Simulation summary

Sr2SnGe in P21/m / r²SCAN / E above hull 14 meV per atom / cohesive energy E_c 3.43 eV atom⁻¹ / DOS at the Fermi level 0.33 per eV per atom / Sommerfeld parameter γ from the bare DOS at E_F 3.08 mJ/(mol K²) / density 4.78 g/cm^3 / formation enthalpy with spin-orbit coupling -0.745 eV atom⁻¹
Ag2IrWO6 in P-1 / PET-MAD, harmonic, on a structure that the potential relaxed and DFT didn't / edge ratio ν_high/ν_low of the lowest-lying vibrational band gap predicted by an ML potential (1 for a gapless spectrum) 1.07 / MLIP zero-point energy E_ZPE 60.1 meV per atom / vibrational entropy at 298 K by a learned potential 279 J/(mol K)
scheelite-type BaMoO4 in I41/a / r²SCAN / average linear CTE at 300 K 11.96 ppm/°C / macroscopic Grüneisen parameter at 300 K 1.185 / Cp (300 K) 117.42 J/(mol K) / S_298.15 149.16 J/(mol K); vs lab value: linear thermal expansion coefficient = 8.53 10⁻⁶/K (powder, 298 to 1273 K, high-temperature X-ray diffraction), heat capacity = 114.7 J/(mol K) (298 K), standard entropy = 146.9 J/(mol K) (tetragonal, 298 K)
VNi2Te3 in P21/m, sheet, 1 layer / PBEsol+DMFT / γ 8.580 mJ/(mol K²)
Sc6Sb5As in C2/m / r²SCAN / E above hull 16 meV per atom / cohesive energy E_c 4.50 eV atom⁻¹ / DOS at the Fermi level 0.14 per eV per atom / Sommerfeld parameter γ from the bare DOS at E_F 4.1 mJ/(mol K²) / density 5.37 g/cm^3 / formation enthalpy with spin-orbit coupling -1.184 eV atom⁻¹
Ru4Si3 in Pnma, #62 / r²SCAN / lattice vibrational entropy at 50 K 9.8 J/(mol K) / lattice vibrational entropy at 100 K 44.1 J/(mol K) / lattice vibrational entropy at 200 K 119.7 J/(mol K) / lattice vibrational entropy at 298 K 177.8 J/(mol K) / lattice vibrational entropy at 600 K 291.9 J/(mol K) / lattice vibrational entropy at 1000 K 379.4 J/(mol K)
ZrMn11B in P1 / r²SCAN / E above hull 152 meV per atom / cohesive energy E_c 3.64 eV atom⁻¹ / DOS at the Fermi level 0.42 per eV per atom / Sommerfeld parameter γ from the bare DOS at E_F 13.0 mJ/(mol K²) / density 6.46 g/cm^3
Ca2STe in R-3m, #166 / r²SCAN / lowest zone-center optical phonon frequency (negative if imaginary) 127.3 cm^-1 / average linear CTE at 300 K 14.60 ppm/°C / linear thermal expansion coefficient perpendicular to the c axis at 300 K 15.47 ppm/°C / linear thermal expansivity along c at 300 K 12.86 ppm/°C / macroscopic Grüneisen parameter at 300 K 1.502 / Cp (300 K) 96.52 J/(mol K)
NiSc6Te2 in P-62m, #189 / r²SCAN / lattice vibrational entropy at 50 K 32.4 J/(mol K) / lattice vibrational entropy at 100 K 108.0 J/(mol K) / lattice vibrational entropy at 200 K 232.2 J/(mol K) / lattice vibrational entropy at 298 K 315.0 J/(mol K) / lattice vibrational entropy at 600 K 468.0 J/(mol K) / lattice vibrational entropy at 1000 K 581.4 J/(mol K)
Co2CaSiSb in I4mm, #107, +2.4% biaxial strain in the (001) plane / PBEsol+DMFT / γ 12.485 mJ/(mol K²)
SnGa2Ba5 in I4/mcm, #140 / r²SCAN / E above hull 10 meV per atom / cohesive energy E_c 2.92 eV atom⁻¹ / DOS at the Fermi level 0.48 per eV per atom / Sommerfeld parameter γ from the bare DOS at E_F 9.04 mJ/(mol K²) / density 4.74 g/cm^3 / formation enthalpy with spin-orbit coupling -0.530 eV atom⁻¹
Nb3SeI3Br4 in P3m1, #156 / r2SCAN+rVV10 / lattice vibrational entropy at 50 K 58 J/(mol K) / lattice vibrational entropy at 100 K 161 J/(mol K) / lattice vibrational entropy at 200 K 315 J/(mol K) / lattice vibrational entropy at 298 K 416 J/(mol K) / lattice vibrational entropy at 600 K 603 J/(mol K) / lattice vibrational entropy at 1000 K 741 J/(mol K)
Ba5Sb4 in Cmce, #64 / r2SCAN+rVV10 / molar heat capacity at constant volume at 50 K 144.9 J/(mol K) / molar heat capacity at constant volume at 100 K 198.9 J/(mol K) / molar heat capacity at constant volume at 200 K 217.8 J/(mol K) / molar heat capacity at constant volume at 298 K 221.4 J/(mol K) / molar heat capacity at constant volume at 600 K 224.1 J/(mol K) / molar heat capacity at constant volume at 1000 K 224.1 J/(mol K)
BaPdPtGa2 in I-4m2 / r²SCAN / E above hull 47 meV per atom / cohesive energy E_c 4.28 eV atom⁻¹ / DOS at the Fermi level 0.45 per eV per atom / Sommerfeld parameter γ from the bare DOS at E_F 5.35 mJ/(mol K²) / density 8.76 g/cm^3 / formation enthalpy with spin-orbit coupling -0.769 eV atom⁻¹
AuPtCa2 in Amm2, #38 / r²SCAN / E above hull 10 meV per atom / cohesive energy E_c 4.24 eV atom⁻¹ / DOS at the Fermi level 0.34 per eV per atom / Sommerfeld parameter γ from the bare DOS at E_F 3.20 mJ/(mol K²) / density 8.20 g/cm^3 / formation enthalpy with spin-orbit coupling -0.892 eV atom⁻¹
Ga2SiTe in I-42d / r2SCAN+rVV10 / lattice vibrational entropy at 50 K 18.0 J/(mol K) / lattice vibrational entropy at 100 K 50.0 J/(mol K) / lattice vibrational entropy at 200 K 100.0 J/(mol K) / lattice vibrational entropy at 298 K 135.2 J/(mol K) / lattice vibrational entropy at 600 K 201.6 J/(mol K) / lattice vibrational entropy at 1000 K 252.0 J/(mol K)
AgCuCo in I4mm, #107, at 8 GPa / PBEsol+DMFT / γ 64.74 mJ/(mol K²)
PtRhNiAl3 in P4mm / PBEsol+DMFT / γ 4.866 mJ/(mol K²)
TiRuIr2 in P4/mmm / r²SCAN / E above hull 53 meV per atom / cohesive energy E_c 6.92 eV atom⁻¹ / DOS at the Fermi level 1.01 per eV per atom / Sommerfeld parameter γ from the bare DOS at E_F 9.52 mJ/(mol K²) / density 15.61 g/cm^3 / formation enthalpy with spin-orbit coupling -0.612 eV atom⁻¹
CuAlTiS4 in Imma / r²SCAN / lattice vibrational entropy at 50 K 12.6 J/(mol K) / lattice vibrational entropy at 100 K 49.0 J/(mol K) / lattice vibrational entropy at 200 K 125.3 J/(mol K) / lattice vibrational entropy at 298 K 184.1 J/(mol K) / lattice vibrational entropy at 600 K 298.2 J/(mol K) / lattice vibrational entropy at 1000 K 385.7 J/(mol K)
ZrScCuS4 in Imma, #74 / r²SCAN / molar heat capacity at constant volume at 50 K 34.3 J/(mol K) / molar heat capacity at constant volume at 100 K 88.2 J/(mol K) / molar heat capacity at constant volume at 200 K 141.4 J/(mol K) / molar heat capacity at constant volume at 298 K 158.2 J/(mol K) / molar heat capacity at constant volume at 600 K 170.1 J/(mol K) / molar heat capacity at constant volume at 1000 K 172.9 J/(mol K)
Sc6Ru3Pt2 in Immm / PBEsol+DMFT / γ 15.49 mJ/(mol K²)
MnCu13Ge3S16 in P-43n, #218 / r²SCAN / E above hull 0.0 meV per atom / cohesive energy E_c 3.86 eV atom⁻¹ / DOS at the Fermi level 0.39 per eV per atom / Sommerfeld parameter γ from the bare DOS at E_F 30.4 mJ/(mol K²) / density 4.60 g/cm^3
NbCr2 in P63/mmc / r²SCAN / E above hull 168 meV per atom / cohesive energy E_c 4.30 eV atom⁻¹ / DOS at the Fermi level 0.88 per eV per atom / Sommerfeld parameter γ from the bare DOS at E_F 6.18 mJ/(mol K²) / density 7.88 g/cm^3; vs lab value: density = 7.6 g/cm³ (C14)
CuIr2Nb in I4/mmm, #139 / PBEsol+DMFT / γ 5.444 mJ/(mol K²)
Ba2SeTe in R-3m / r²SCAN / lowest zone-center optical phonon frequency (negative if imaginary) 70.53 cm^-1 / average linear CTE at 300 K 13.97 ppm/°C / macroscopic Grüneisen parameter at 300 K 1.423 / Cp (300 K) 99.96 J/(mol K) / S_298.15 191.88 J/(mol K)
VSiTe in P4/nmm, #129 / PBEsol+DMFT / γ 6.930 mJ/(mol K²)
Pd2Au in I4/mmm, #139 / PBEsol+DMFT / γ 9.417 mJ/(mol K²)
AlRhSc in Pnma, #62 / r²SCAN / E above hull 33 meV per atom / cohesive energy E_c 5.32 eV atom⁻¹ / DOS at the Fermi level 0.57 per eV per atom / Sommerfeld parameter γ from the bare DOS at E_F 4.05 mJ/(mol K²) / density 5.72 g/cm^3
half-Heusler IrTiAs / GGA-PBEsol / lowest zone-center optical phonon frequency (negative if imaginary) 205.1 cm^-1 / average linear CTE at 300 K 6.556 ppm/°C / macroscopic Grüneisen parameter at 300 K 1.631 / Cp (300 K) 69.45 J/(mol K) / S_298.15 87.63 J/(mol K) / refractive index difference n_e − n_o 0.000
Ni2EuAs2 in I4/mmm, #139 / r²SCAN / molar heat capacity at constant volume at 50 K 45.0 J/(mol K) / molar heat capacity at constant volume at 100 K 86.5 J/(mol K) / molar heat capacity at constant volume at 200 K 112.5 J/(mol K) / molar heat capacity at constant volume at 298 K 119.0 J/(mol K) / molar heat capacity at constant volume at 600 K 123.0 J/(mol K) / molar heat capacity at constant volume at 1000 K 124.0 J/(mol K)
amorphous In0.74Si0.18Sn0.08O1.63 / r2SCAN+rVV10 (remark: a learned potential made the glass) / vibrational entropy S_vib at 300 K 2.49 k_B per atom / energy of zero-point motion 69.6 meV per atom